Calculated properties

formula & symmetry & case & method & result & lab value \\
\hline
ordered Hf$_{0.5}$ZrTi$_{0.5}$N & No. 38 & - & r2SCAN & unit cell dimension a 3.222 Å; unit-cell parameter b 7.676 Å; unit-cell edge length c 7.266 Å & - \\
Co2Ag3Al3 & P4/mmm & at 2.5 GPa & PBEsol & unit cell dimension a 3.001 Å; unit-cell edge length c 12.23 Å; calculated density 7.878 g cm⁻³; mean distance to the closest neighbouring atom 2.529 Å; shortest Al–neighbor distance in the first coordination shell 2.382 Å; first-shell Al bond distance (max.) 3.272 Å & - \\
TlTiO(PO4) & Pna21 & - & r²SCAN0 & unit cell dimension a 12.890 Å; unit-cell parameter b 6.473 Å; unit-cell edge length c 10.486 Å & a = 12.906, b = 6.468, c = 10.519 Å (293 K, diffraction, on the paper's own axes) \\
Na$_{2}$AcYS$_{4}$ & No. 10 & - & HSE06 & unit cell dimension a 7.102 Å; unit-cell parameter b 4.160 Å; unit-cell edge length c 7.232 Å; calculated density 4.051 g cm⁻³; mean distance to the closest neighbouring atom 2.852 Å; conventional unit cell angle β 109.9 degrees & - \\
CdSiPBi & No. 24 & under uniaxial strain of +1.2% in the [010] direction & r2SCAN & unit cell dimension a 5.854 Å; unit-cell parameter b 6.330 Å; unit-cell edge length c 11.56 Å; calculated density 5.899 g cm⁻³; mean distance to the closest neighbouring atom 2.478 Å; shortest Cd–neighbor distance in the first coordination shell 2.655 Å & - \\
ScCu2 & I4/mmm & - & rev-vdW-DF2 & unit cell dimension a 3.291 Å; unit-cell edge length c 8.277 Å & - \\
YAuGe & No. 186 & - & r2SCAN & unit cell dimension a 4.422 Å; unit-cell edge length c 7.414 Å & a = 4.406, c = 7.301 Å (single crystal, 295 K, single-crystal X-ray diffraction) \\
PbFCl-type NdSF & - & - & PBEsol & unit cell dimension a 3.891 Å; unit-cell edge length c 6.799 Å; calculated density 6.302 g cm⁻³; mean distance to the closest neighbouring atom 2.609 Å; mean interatomic distance between neodymium and its 4 nearest neighbouring atoms 2.497 Å & a = 3.93 Å (PbFCl type, X-ray powder diffraction), density 6.1 g/cm³ (tetragonal PbFCl type, 298 K, directly measured, not X-ray) \\